First-principles data

Calculations on a 2D sheet of SiGeC2 with PBEsol (remark: doubtful: it includes the strain energy of another functional's geometry) yield an E_mix (reference: SiC and GeC sheets of the same type) of 4.923 meV per atom.
With PBEsol, we obtain for YScInN3 (space group P3m1, trigonal) a lowest q = 0 optical phonon frequency ν_opt (minus sign if imaginary) of 104.7 cm^-1, an average high-frequency dielectric constant of 9.421, a directionally averaged lattice thermal conductivity κL at 300 K of 8.666 W m⁻¹ K⁻¹, a phonon thermal conductivity κph in the plane normal to c at 300 K of 9.490 W m⁻¹ K⁻¹, a lattice thermal conductivity parallel to c (300 K) of 7.017 W m⁻¹ K⁻¹ and a mean phonon thermal conductivity κph at 300 K, excluding phonon-isotope scattering of 8.671 W m⁻¹ K⁻¹.
As measured, Al0.75Ga0.25N (alloy, wurtzite, P63mc) has a band gap of 5.25 eV (film, 300 K, deep-UV photoluminescence). With PBE+D4, we obtain for GaAl3N4 (space group P-4m2, tetragonal) a computed direct gap Eg,dir of 3.381 eV.
Calculations on SrMgSi (space group P-6m2) with PBEsol yield a near-Fermi-level density of states (DOS, window half-width ≈ 0.2 eV) of 0.540 states/eV per atom, an average band velocity magnitude at EF of 2.860 10⁵ m/s, an arithmetic mean of the Voigt and Reuss shear moduli of 24.20 GPa, a modulus of elasticity (Hill average) of 60.02 GPa, an elastic stiffness coefficient c11 of 94.48 GPa and an elastic stiffness coefficient c12 of 31.27 GPa.